Computed values

Formula, Space group, Case, Method, Remark, Result, experimental value
orthorhombic V3B4(001)/cubic CsPbF3(100), -, -, r2SCAN+rVV10, this method failed a lab check: work of separation, ideal work of separation (W_sep) 1.49 J m-2, -
rhombohedral Pt2S3, "R-3m, no. 166", -, r2SCAN+rVV10, -, crystal density 8.97 g/cc; energy above the lowest-energy combination of other phases 77 meV per atom; crystal binding energy relative to isolated atoms 4.69 eV atom⁻¹; DOS at the Fermi level 0.21 per eV per atom, -
PdP2O6, C2/c, electrons, r2SCAN + SOC, -, peak τ-scaled power factor σS²/τ at 300 K 8.0 ×10¹⁰ W/(m K² s); peak τ-scaled power factor σS²/τ at 600 K 9.6 ×10¹⁰ W/(m K² s); peak τ-scaled power factor σS²/τ at 900 K 8.3 ×10¹⁰ W/(m K² s), -
triclinic Ba3Si2B6O16, "P-1, no. 2", "Be_B, Wyckoff site 2i, x = 0.32, y = 0.76, z = 0.3", r2SCAN with HSE06 band edges, -, (0/-) CTL above the VBM 1.20 eV; (0/-) CTL below the CBM 6.17 eV, -
monoclinic NaGdP4O12, "P2_1/c, no. 14", -, r2SCAN, -, ΔEf -2.64 eV atom⁻¹, -
hexagonal Zr5RhSb3, "P6_3/mcm, no. 193", -, r2SCAN, -, unscreened Drude plasma energy 2.78 eV; lowest of the three principal unscreened plasma energies 2.25 eV; lowest bulk plasmon energy 16.70 eV; solar absorptance of an opaque sample 45 %; daylight transmission at 10 nm thickness 24 %; hyperbolic spectral bandwidth Δ(ħω) 0.00 eV, -
orthorhombic Mn2NSe, "Cmcm, no. 63", -, r2SCAN, -, G 20 GPa; elastic modulus 50 GPa, -
trigonal CaMg7O8, "P3m1, no. 156", -, r2SCAN, -, lowest zone-centre optic mode frequency (negative when imaginary) 130.1 1/cm; one-third of the trace of the high-frequency dielectric tensor 2.892; direction-averaged n(0) 1.701; birefringence Δn (ne − no) 0.016, -
tetragonal Ba5Sr3Ca2Zn2, "I4mm, no. 107", I4mm atomic arrangement with 53% mixed pairs, HSE12s+SOC, -, density of states within about 0.4 eV of the Fermi energy 1.120 states/eV per atom, -
triclinic PdAu2F6, "P-1, no. 2", n-type conduction, r2SCAN + SOC, "The undoped crystal's own electrons and holes change the coefficient by 10 μV/K or more up to 10¹⁹ per cm³ at 600 K and up to 10²⁰ at 900 K, and the second set's often at heavier doping and lower temperature too. Those values hang on the gap, and on giving electrons and holes the same relaxation time. r2SCAN usually makes a gap too narrow. HSE06 gives these bands a gap of 1.90 eV", absolute Seebeck coefficient S(T = 300 K) at doping level N = 1e+18 cm⁻³ -669 μV K⁻¹; absolute Seebeck coefficient S(T = 300 K) at doping level N = 1e+19 cm⁻³ -471 μV K⁻¹; absolute Seebeck coefficient S(T = 300 K) at doping level N = 1e+20 cm⁻³ -275 μV K⁻¹; absolute Seebeck coefficient S(T = 300 K) at doping level N = 1e+21 cm⁻³ -99 μV K⁻¹, -
pyrite-type RuS2, Pa-3, -, r2SCAN+rVV10, -, ΔEf -0.74 eV atom⁻¹, formation enthalpy -47 kcal/mol (298 K)
tetragonal MgBeTe2 (101) surface, "I-42d, no. 122", "terminated by half a plane of Te, with Be beneath, from the bulk band edges", r2SCAN+rVV10, -, surface ionization potential 6.36 eV, -
tetragonal Sr2Ag3In4Ge, "P-4m2, no. 115", -, r2SCAN, -, mean net atomic charge of Sr from Bader analysis 1.41 e; mean net atomic charge of Ag from Bader analysis -0.69 e; mean net atomic charge of In from Bader analysis -0.04 e; mean net atomic charge of Ge from Bader analysis -0.61 e, -
B1 ScP, -, -, TPSS, -, cell volume per atom 18.7 Å3/atom, volume 18.74 Å³/atom (diffraction)
Sr5Rh2, C2/c, -, r2SCAN, -, single-crystal elastic constant C11 41.8 GPa; single-crystal elastic constant C12 16.4 GPa; single-crystal elastic constant C13 19.0 GPa; single-crystal elastic constant C22 41.0 GPa; single-crystal elastic constant C23 22.0 GPa; single-crystal elastic constant C33 49.3 GPa, -
monoclinic Ga(NH3)2Cl3, "C2/m, no. 12", -, r2SCAN+rVV10, -, hole eff. mass (b direction) 1.7 m_0; mh at 4° to the (100) plane normal 4.3 m_0; hole effective mass at 4° from the c axis 39 m_0, -